First-principles data

## Ba₄S₃ (Pm-3m)
r²SCAN results
ρ: 4.08 g/cm³
formation energy with respect to competing phases: 36 meV atom⁻¹
cohesive energy: 4.48 eV atom⁻¹
density of states at the Fermi level: 0.36 per eV per atom

## Y2PBr2 (P-3m1)
r²SCAN, from the Fermi surface results
mean plasma energy ħω_p: 3.40 eV

## cubic lead magnesium tungstate
r²SCAN+rVV10 results
ΔEf: -2.1 eV atom⁻¹

## RuNi₂Pb (Fm-3m)
PET-OMat-S (machine-learned potential) results
remark: without LO-TO splitting
highest optical phonon frequency at Γ: 169 1/cm

## YbRh₂Ge₂ (I4/mmm)
PBEsol results
bulk resistivity at room temperature: 13 μΩ-cm

## MgCo₃B₂ (P6/mmm)
PBE results
ρ: 6.06 g/cm³
formation energy with respect to competing phases: -14 meV atom⁻¹
cohesive energy: 5.13 eV atom⁻¹
density of states at the Fermi level: 0.32 per eV per atom

## RbO₃Br (R3m)
r²SCAN results
bulk modulus K: 23 GPa

## Mo₃Al (Immm)
PBEsol results
lowest q = 0 optical phonon frequency ν_opt (minus sign if imaginary): 159.9 1/cm
electron-phonon coupling constant λ: 0.562
electron mean free path at 300 K: 4.175 nm

## PbBeGeO4 (R3)
r²SCAN results
remark: without LO-TO splitting
highest optical phonon frequency at Γ: 883 1/cm

## BaPtSb (P-6m2)
r²SCAN results
intrinsic (phonon-limited) resistivity along the easy transport direction at 300 K: 30.21 μΩ-cm
electrical resistivity anisotropy ratio (max/min): 11.88
electrical resistivity due to phonon scattering at 77 K, calculated with Ziman's formula and the r2SCAN functional: 9.79 μΩ-cm
r2SCAN phonon-limited TCR at 300 K: 0.34 % per K
Drude momentum relaxation time at T = 300 K calculated with r²SCAN: 6.1 fs
ħω_p (r²SCAN): 4.30 eV

## V5O4(PO4)2 (P-1)
r²SCAN results
ΔEf: -2.5 eV atom⁻¹

## KBaYWO₆ (F-43m)
r²SCAN results
ρ: 6.25 g/cm³
formation energy with respect to competing phases: -16 meV atom⁻¹
cohesive energy: 6.20 eV atom⁻¹

## rhombohedral LN (R3c), temperature: 300, grain: 20
Boltzmann equation in r²SCAN results
average lattice thermal conductivity at 300 K from the Boltzmann transport equation with r2SCAN: 4.56 W/m-K
lattice thermal conductivity κL at 300 K with 20 nm grains (r2SCAN): 2.7 W/m-K
experimental value: thermal conductivity = 4.18 W/(m K)

## LaAg₂ (P6/mmm)
r²SCAN results
ρ: 7.93 g/cm³
formation energy with respect to competing phases: 7 meV atom⁻¹
cohesive energy: 3.52 eV atom⁻¹
density of states at the Fermi level: 0.77 per eV per atom

## WSSe (P-3m1), sheet, 3 layers
HSE06@PBE results
calculated lowest direct bandgap: 2.254 eV
experimental value: WSSe (alloy, P63/mmc): optical gap = 1.77 eV (1 layer, micro-photoluminescence peak)

## GeTe (Pmn21)
r²SCAN with independent particles and optB86b-vdW's gap, where absorption reaches 1 per μm results
remark: by direct transitions alone, 0.19 eV above the indirect gap
E(α = 1 μm⁻¹): 0.69 eV

## Ta3W4Mo2As (P4/nmm)
r²SCAN results
ρ: 15.63 g/cm³
cohesive energy: 7.16 eV atom⁻¹
density of states at the Fermi level: 0.35 per eV per atom

## wurtzite aluminium phosphide (P6₃mc)
LDA results
conduction-band effective mass: 0.31 m0

## hcp Li (P63/mmc), +3% uniaxial strain along [0001], other dimensions held
r²SCAN results
bulk resistivity at room temperature: 9 μΩ-cm
experimental value: unstrained Li (bcc, Im-3m): resistivity = 8.55 μΩ cm (273 K)

## SrMg₂N₂ (P-3m1), +1.6% biaxial strain in the (0001) plane
LDA results
calculated E_gap: 1.9 eV

## AgLaMn₂O₆ (Imma)
PBE results
ρ: 6.05 g/cm³
cohesive energy: 5.08 eV atom⁻¹

## inverse spinel cobalt orthotitanate (Imma)
r²SCAN+U+rVV10 results
ρ: 5.07 g/cm³
formation energy with respect to competing phases: 15 meV atom⁻¹
experimental value: Co2TiO4 (spinel, Fd-3m): density = 5.12 g/cm³ (X-ray density)

## CsCuS (Cmcm), element: Cu
r²SCAN results
minimum frequency of the Γ-point optical and cell-doubling zone-boundary phonons (r2SCAN): -17 1/cm

## Rb₂CuInCl₆ (Cmcm)
r²SCAN+rVV10 results
ρ: 3.67 g/cm³
formation energy with respect to competing phases: 31 meV atom⁻¹
cohesive energy: 3.29 eV atom⁻¹

## YZrCl2 (R3m), sheet, 2 layers
PBE+D3(BJ) results
cleavage energy: 0.3 J m⁻²

## calcium chromite spinel, double counting: following, kelvin: 600
PBEsol+DMFT at 600 K results
minimum of the magnetic-ion character at the VBM and at the CBM (DMFT, 0 if gapless or if the gap is set by a wide band): 83 %
average long-lived magnetic moment of the Cr atoms from DMFT: 2.9 Bohr magnetons

## LiCuO (F-43m)
r²SCAN results
net magnetic moment μ: 0.0 Bohr magnetons per atom

## LiCu2P (Cmcm)
r²SCAN results
ρ: 4.97 g/cm³
formation energy with respect to competing phases: 21 meV atom⁻¹
cohesive energy: 3.54 eV atom⁻¹
density of states at the Fermi level: 0.28 per eV per atom

## RbCuSe (P6₃/mmc)
HSE06 results
volume per atom: 27 Å³/atom

## Ga2AlAs2Sb (I-4m2)
r²SCAN results
hole effective mass mh* harmonically averaged over directions: 0.130 m0

## CoCuGa₂ (Fm-3m), on the lattice of CoCuAl2
PET-OMat-S (machine-learned potential) results
lowest q = 0 optical phonon frequency ν_opt (minus sign if imaginary): 137.5 1/cm

## Sr₃Ho₂O₆ (R-3c)
HSE06 results
remark: 4f levels left out
calculated E_gap: 5.1 eV